DFT results

| Crystal | Space group | Case | Theory | Calculated band gap [eV] | expt. |
|---|---|---|---|---|---|
| Sr3V2S8 | R-3m | - | HSE06 | 1.84 | - |
| 87R-SiC | R3m | +1.6% equibiaxial strain in (0001) | LDA | 1.85 | unstrained SiC (α, P63mc): band gap 3.03 eV |
| Y<sub>8</sub>GeTe<sub>3</sub>S<sub>3</sub> | R-3m | - | HSE06 | 0.00 | - |
| petzite (AuAg₃Te₂) | - | - | HSE06 | 0.61 | band gap 0.58 eV (cubic petzite, powder, 300 K, UV-Vis-NIR diffuse reflectance) |
| Ba2ScInTe5 | Cmc21 | - | HSE06 | 1.50 | - |
| Th<sub>3</sub>N<sub>4</sub> | R-3m | - | B3LYP | 2.99 | band gap 1.7 eV |
| Cu<sub>3</sub>SnBr<sub>2</sub>F<sub>6</sub> | C2/m | - | r²SCAN+U | 0.00 | - |
| MgCd2O3 | P-3m1 | - | HSE06 | 2.08 | - |